Computed values

SrS3 (space group P-421m) / HSE06 / calculated minimum direct energy gap: 2.58 eV / calculated E_gap with SO coupling: 2.58 eV
Fr2YCuBr6 (space group Fm-3m) / HSE06 / calculated minimum direct energy gap: 4.36 eV / calculated E_gap with SO coupling: 4.04 eV / calculated direct band gap with SOC: 4.31 eV
C8H6N2S6 (space group P21/c) / HSE06 / calculated minimum direct energy gap: 1.31 eV / calculated E_gap with SO coupling: 1.05 eV
RbFe2SnBr8 (space group P1) / HSE06 / calculated minimum direct energy gap: 2.08 eV / calculated E_gap with SO coupling: 2.06 eV
MgSnO3 (space group Pnma) / r²SCAN / calculated minimum direct energy gap: 3.05 eV
Sc11Ga20TcO48 (space group F222) / r2SCAN0 / calculated minimum direct energy gap: 4.51 eV / density: 5.43 g/cm^3 / decomposition energy ΔEd (compound minus competing phases): 69 meV/atom
AlTi3O6 (space group R-3) / HSE06 / calculated minimum direct energy gap: 2.29 eV
CsVMoF6 (space group Imma) / HSE06 / calculated minimum direct energy gap: 2.33 eV
AgAuGa2Te4 (space group I-4) / HSE06 / calculated minimum direct energy gap: 0.68 eV
Cs2CaBr3Cl (space group Immm) / r2SCAN+rVV10 / calculated minimum direct energy gap: 5.25 eV
CaTc2O8 (space group P-3m1) / HSE06 / calculated minimum direct energy gap: 4.61 eV / calculated E_gap with SO coupling: 4.55 eV
KAlTe2 (space group I4/mcm) / B3LYP / calculated minimum direct energy gap: 2.99 eV / calculated E_gap with SO coupling: 2.75 eV / density: 3.77 g/cm^3 / decomposition energy ΔEd (compound minus competing phases): 31 meV/atom
t-Se / r2SCAN0 / calculated minimum direct energy gap: 3.36 eV [observed: smallest direct gap = 1.95 eV (at an unstated temperature)]
AlPa2TaN6 (space group P21/c) / HSE06 / calculated minimum direct energy gap: 1.69 eV
Ag5(PO4)F2 (space group Amm2) / r²SCAN / calculated minimum direct energy gap: 0.68 eV
CsIO3 (space group Pmn21) / HSE06 / calculated minimum direct energy gap: 4.23 eV / calculated E_gap with SO coupling: 4.15 eV / calculated direct band gap with SOC: 4.15 eV [observed: CsIO3 (R3m): band gap = 4.2 eV (powder)]
C8H4Cl12CuN6 (space group P-1) / HSE06 / calculated minimum direct energy gap: 3.95 eV
Ba3GeTe4 (space group Pmn21) / HSE06 / calculated minimum direct energy gap: 2.49 eV / calculated E_gap with SO coupling: 2.05 eV / calculated direct band gap with SOC: 2.26 eV
Tl2U3WO12 (space group P-1) / HSE06 / calculated minimum direct energy gap: 2.86 eV
Ca5Ga6O14 (space group Cmc21) / GW (G0W0@r2SCAN) / calculated minimum direct energy gap: 5.82 eV / quasiparticle residue at the top of the valence band: 0.78 / spectral weight of the quasiparticle peak at the CBM: 0.85 / calculated E_gap with SO coupling: 5.81 eV / calculated direct band gap with SOC: 5.81 eV
BaBiCuTe3 (space group P21/m) / HSE06 / calculated minimum direct energy gap: 1.28 eV / calculated E_gap with SO coupling: 0.46 eV / calculated direct band gap with SOC: 0.49 eV
CuAu-ordered CuAlSe2 / HSE06 / calculated minimum direct energy gap: 2.14 eV / calculated E_gap with SO coupling: 2.08 eV [observed: CuAlSe2 (I-42d): band gap = 2.7 eV; CuAlSe2 (chalcopyrite, I-42d): band gap = 2.67 eV]
Sc(NO3)3 (space group P21/c) / HSE06 / calculated minimum direct energy gap: 5.15 eV / calculated E_gap with SO coupling: 5.14 eV
Bi4GeTe7 (space group P-3m1) / HSE06 / calculated minimum direct energy gap: 0.95 eV / calculated E_gap with SO coupling: 0.00 eV [observed: band gap = 0.17 eV (layered, alternating Bi2Te3 quintuple and GeBi2Te4 septuple layers, PbBi4Te7 type, single crystal, 23 K, ARPES), band gap = 0.21 eV (electrical resistivity)]